Calculated properties

Formula; Space group; Functional; Result; experiment
AgF2; Pbcn; hybrid DFT (HSE06); magnitude of the largest Ag magnetic moment within atomic spheres 0.59 μ_B; AgF2 (Pbca): ordered moment = 0.7 μB (powder, for Ag, neutron diffraction)
Li2FeV(PO4)2; P2_1/m; r²SCAN+U; "distance to the convex hull 7 meV atom⁻¹; density ρ 3.54 g/cm3"; -